Calculated properties

HSE06 run on triclinic Ag₇CmNbV₇O₈F₃₂ in P1, no. 1 finished: calculated smallest direct gap = 1.04 eV
HSE06 run on tetragonal magnesium metaniobate in I4₁/amd, no. 141 finished: calculated smallest direct gap = 3.70 eV, density = 4.45 g/cm³, decomposition energy (negative if stable) = 48 meV per atom [expt.: MgNb2O6 (Pbcn): optical gap = 4.2 eV (single crystal, 15 K, optical absorption edge); MgNb2O6 (columbite, Pbcn): density = 5.04 g/cm³]
HSE06 run on monoclinic Cd₂Sb₂AsI in C2/c, no. 15 finished: calculated smallest direct gap = 1.39 eV
r2SCAN run on monoclinic Ba₃Si₄P₆ in P2₁/m, no. 11 finished: calculated smallest direct gap = 0.69 eV
HSE06 run on monoclinic barium selenite in P2₁/m, no. 11 finished: calculated smallest direct gap = 5.12 eV
HSE06 run on hexagonal La₃MgAlSe₇ in P6₃, no. 173 finished: calculated smallest direct gap = 3.16 eV, bandgap calculated with spin–orbit coupling (SOC) = 2.73 eV, calculated lowest direct bandgap including spin-orbit interaction = 3.04 eV
r2SCAN run on monoclinic Tl₂MgF₈ in C2/m, no. 12 finished: calculated smallest direct gap = 2.90 eV, bandgap calculated with spin–orbit coupling (SOC) = 2.90 eV
HSE06+D3 run on cubic rubidium auride in F4̄3m, no. 216 finished: calculated smallest direct gap = 3.40 eV, bandgap calculated with spin–orbit coupling (SOC) = 3.33 eV, density = 4.18 g/cm³, decomposition energy (negative if stable) = 334 meV per atom [expt.: RbAu (CsCl type, Pm-3m): density = 6.78 g/cm³]
r²SCAN+U run on tetragonal LiCr(TeO₃)₂ in I4̄2d, no. 122 finished: calculated smallest direct gap = 2.78 eV, bandgap calculated with spin–orbit coupling (SOC) = 2.76 eV
HSE06 run on orthorhombic K₂Ag₂SiS₄ in Fddd, no. 70 finished: calculated smallest direct gap = 3.32 eV, bandgap calculated with spin–orbit coupling (SOC) = 3.31 eV
PBE+D3 run on cubic rubidium hexaiodotellurate(IV) in Fm3̄m, no. 225 finished: calculated smallest direct gap = 1.51 eV
HSE06 run on trigonal CsSrUCl₆ in P3̄1c, no. 163 finished: calculated smallest direct gap = 3.31 eV
r²SCAN+U run on NaV(HPO4)2 in C2/c finished: calculated smallest direct gap = 1.77 eV
HSEsol run on monoclinic YZr₂Pt₂AuSb₄ in Cc, no. 9 finished: calculated smallest direct gap = 1.09 eV, bandgap calculated with spin–orbit coupling (SOC) = 0.82 eV, density = 10.51 g/cm³, decomposition energy (negative if stable) = 57 meV per atom
HSE06 run on monoclinic C₁₁H₁₅CrN₂O₁₀ in C2/c, no. 15 finished: calculated smallest direct gap = 3.59 eV
HSE06 run on hexagonal calcium monoselenide in P6₃/mmc, no. 194 finished: calculated smallest direct gap = 3.40 eV, density = 3.08 g/cm³ [expt.: CaSe (Fm-3m): smallest direct gap = 4.9 eV (at an unstated temperature), density = 3.82 g/cm³]